DFT results

Ni4PtMn3 (Cmmm, orthorhombic) by vdW-DF-C09 → average DOS within approximately ±0.4 eV of the Fermi level 1.081 states/eV per atom, DOS spin polarization near EF 27.53 %, highest spin moment of any atom 3.494 Bohr magnetons
CdDyRbBr6 (P-31c, trigonal) by r2SCAN+rVV10 (remark: 4f levels left out) → E_hull 31 meV/atom, mass density 4.28 g/cc
Pm-3m YZn(111) on P63/mmc Cr2AlC(0001) by r2SCAN+rVV10 → work of interfacial separation 3.88 J/m2, d_min (film–substrate) 2.58 Å, work function of YZn minus that of Cr2AlC -0.765 eV
AlGaI4 (Pnna, orthorhombic), (001) face by r²SCAN → surface energy per unit area 0.03 J/m2
Au3Ta (P-6m2, hexagonal) by PET-OMat-S (machine-learned potential) → atomic volume 18.1 Å^3/atom
OsScB2 (Pnma, orthorhombic) by r²SCAN → atomic volume 11.3 Å^3/atom
In2PtPd3Te6 (P-3m1, trigonal) by r2SCAN+rVV10 → hyperbolic spectral bandwidth Δ(ħω) 0.00 eV, avg. Im ε_inter for λ from 800 to 2500 nm 45
Sn2CoO5 (Cmcm, orthorhombic) by r2SCAN+U → average QTAIM atomic volume of Co 10.3 Å3, average QTAIM atomic volume of Sn 10.5 Å3, average QTAIM atomic volume of O 14.5 Å3
rubidium manganese fluoride (100) with a potassium manganese fluoride (100) overlayer by r2SCAN+rVV10 with HSE06 band edges → VBO (KMnF3 − RbMnF3) 0.681 eV, CBO (KMnF3 − RbMnF3) 0.272 eV
AgAuCl4 (C2/m), +4.5% uniaxial strain along [001] by PET-OMAD-S+D3(BJ) (machine-learned potential) → atomic volume 24.2 Å^3/atom; vs expt.: unstrained AgAuCl4 (C2/c): volume = 24.88 Å³/atom (diffraction)
Ag5Sr6 (Immm, orthorhombic) by r²SCAN → plasma energy 3.43 eV, Fermi-surface rms average of vF 4.22 ×10⁵ m/s, λ × ρ0 19.1 ×10⁻¹⁶ Ω m², plasma frequency along the direction where it is lowest 2.93 eV, highest plasma frequency ωp in any direction 3.93 eV, best-axis ρλ 16.0 ×10⁻¹⁶ Ω m²
Sc2LaGe4 (Immm, orthorhombic) by r²SCAN → imaginary part of the dielectric constant due to interband transitions at 0.5 eV 63, imaginary part of the dielectric constant due to interband transitions at 0.75 eV 49, imaginary part of the dielectric constant due to interband transitions at 1 eV 28, imaginary part of the dielectric constant due to interband transitions at 1.25 eV 18, imaginary part of the dielectric constant due to interband transitions at 1.5 eV 17, imaginary part of the dielectric constant due to interband transitions at 2 eV 16
UNa4S5 (I4/m, tetragonal) by r2SCAN shifted to the HSE06 gap → no(589 nm) 2.74, refractive index nc at 589 nm 3.06
InAuPtRh (Pmmm, orthorhombic) by r²SCAN → indium 5s occupation number per atom 1.2, mean energy of the filled indium 5s states measured from the Fermi level -6.31 eV, indium 5p occupation number per atom 2.0, mean energy of the filled indium 5p states measured from the Fermi level -4.24 eV
Pd2Y2O7 (Fd-3m, cubic) by r²SCAN → average phonon frequency of the Y atoms 179 cm^-1, average phonon frequency of the Pd atoms 264 cm^-1, average phonon frequency of the O atoms 464 cm^-1
Ga3IrLa3Si2 (P-62m, hexagonal) by r²SCAN → absorption cross section per unit volume of a small sphere in water from 400 to 700 nm 10 μm²/μm³, absorption cross section per unit volume of a small sphere in water from 700 to 1350 nm 3.1 μm²/μm³
Sn2C (Fm-3m, cubic) by PET-MAD-S 1.6 (machine-learned potential) → E_form 1.49 eV atom⁻¹
Cu8Mn (I4/mmm, tetragonal) by PBEsol (remark: not the ground state) → lowest optical phonon frequency at Γ (imaginary shown as negative) 145.3 cm^-1
InSrCsBr6 (P312, trigonal) by PBEsol+D3(BJ) → direction-averaged optical dielectric constant 2.837, direction-averaged n(0) 1.684, birefringence n∥ − n⊥ relative to the optic axis -0.092
cubic Ti2CuS4, (100) face, terminated by a half-occupied layer of Cu, with Ti2S4 beneath by r²SCAN → surface energy γ̄ (mean of top and bottom surfaces) 0.56 J/m2, isotropic part of the mean tensile surface stress 0.2 N/m
Pd3S (Cmcm) by LDA → mass density 9.89 g/cc, ΔE vs. competing phases 11 meV/atom, DOS at the Fermi level 0.27 per eV per atom; vs expt.: Pd3S (orthorhombic high-temperature phase, Ama2): density = 9.58 g/cm³ (quenched, direct density measurement)
NiScSi (Pnma, orthorhombic), (100) face, Sc-terminated, with Ni beneath by r²SCAN → work function φ 2.69 eV
Au10Pt2Ca (Fmmm, orthorhombic) by r²SCAN → E_form -0.20 eV atom⁻¹
Pt6MnZn5 (Immm, orthorhombic) by PBEsol (remark: not the ground state) → average DOS within approximately ±0.4 eV of the Fermi level 0.272 states/eV per atom, DOS spin polarization near EF 0.96 %, GH 76.59 GPa, E_VRH 204.1 GPa, highest spin moment of any atom 3.752 Bohr magnetons, νH 0.332
NiSc2Mg2 (I4/mmm, tetragonal), biaxially strained by +1% in the (001) plane by MACE-MPA-0 (machine-learned potential) → lowest optical phonon frequency at Γ (imaginary shown as negative) 95.37 cm^-1
Ag2CuMg4 (R-3m, rhombohedral) by r²SCAN → hyperbolic spectral bandwidth Δ(ħω) 0.00 eV, avg. Im ε_inter for λ from 800 to 2500 nm 46
Ga2Sc8Si (C2/m, monoclinic) by r²SCAN → magnetic moment per atom 0.19 Bohr magnetons per atom
scheelite-type ZrGeO4, biaxially strained by +1.5% in the (001) plane by HSE06 → atomic volume 10.6 Å^3/atom; vs expt.: unstrained ZrGeO4 (I41/a): volume = 10.41 Å³/atom (diffraction)
interface of CdSSe (Se fraction 0.5) with In0.5Al0.5As0.6875Sb0.3125, pseudomorphic on GaSb(110) by HSE06 + spin-orbit coupling → VBO (CdS0.5Se0.5 − In0.5Al0.5As0.6875Sb0.3125) -1.154 eV, calculated Eg(CdS0.5Se0.5) 1.544 eV, calculated Eg(In0.5Al0.5As0.6875Sb0.3125) 0.806 eV
SnInAgTe4 (I-4, tetragonal) by r2SCAN+rVV10 and r2SCAN (remark: signs depend on the cell's orientation) → e14 0.12 C/m², e15 0.12 C/m², e31 0.10 C/m², e36 0.16 C/m²
Ca6AgGa2 (P42/mnm) by r²SCAN → principal EFG component Vzz at the Ag site -2.65 ×10²¹ V/m², asymmetry parameter η of the Ag EFG tensor 0.25, principal EFG component Vzz at the Ga site -3.84 ×10²¹ V/m², asymmetry parameter η of the Ga EFG tensor 0.41, magnitude of e²qQ/h at the Ga site 15.9 MHz, Ga NQR frequency ν_NQR (highest line) 8.15 MHz
CaNi(CO3)2 (R-3) by r2SCAN+U → magnetic moment per atom 0.20 Bohr magnetons per atom